Simulation summary

formula, symmetry, case, theory, remark, result, observed
LaNiRhGe2, "I-4m2, #119", -, r2SCAN meta-GGA, -, 400–700 nm absorption cross section per volume of a sphere in water in the small-particle limit 18 μm²/μm³; 700–1350 nm absorption cross section per volume of a sphere in water in the small-particle limit 8.3 μm²/μm³, -
In2CrTe4, "P-3m1, #164", absolute temperature 300 K, r2SCAN+rVV10, "metallic, and in good metals electrons carry most of the heat; the lattice part leaves out scattering by electrons, so may be too high", lattice thermal conductivity along the a axis within a single 100 nm grain 3.1 W/(m K); b-axis lattice thermal conductivity of a single 100 nm grain 3.1 W/(m K); c-axis lattice thermal conductivity of a single 100 nm grain 0.51 W/(m K), -
TaCu2Zn, "P4mm, #99", -, r2SCAN meta-GGA, -, atomic volume 14 Å^3/atom, -
In2AlN3, Cmc21, -, r2SCAN meta-GGA, signs depend on the cell's orientation, second-order nonlinear coefficient d33 5.37 pm/V; second-order nonlinear coefficient d31 -2.31 pm/V; second-order nonlinear coefficient d32 1.72 pm/V, -
Ag3AsS4, "Pmn2_1, #31", -, r2SCAN+rVV10, -, atomic volume 22 Å^3/atom, volume = 22.33 Å³/atom (diffraction)
cubic Li3Sb, -, -, r2SCAN meta-GGA, -, CBM effective mass 0.36 mₑ, -
Ba4TeSe3, Pmmm, at 600 K, r2SCAN+rVV10, -, third-order anharmonic force in classically sampled thermal configurations as a percent of the harmonic force 28; percentage share of four-phonon interactions in the scattering of heat-conducting phonons 21; off-diagonal contribution to lattice thermal conductivity in percent 8, -
Y2IrPtSi4, Amm2, "Ir 4f core level, reference: iridium, in space group 225", r2SCAN meta-GGA, -, electron binding energy with the Fermi level taken as zero 60.35 eV; core-electron binding energy shift (ΔCEBE) -0.45 eV; initial-state BE shift -0.91 eV; screening contribution to the core-level shift 0.46 eV, -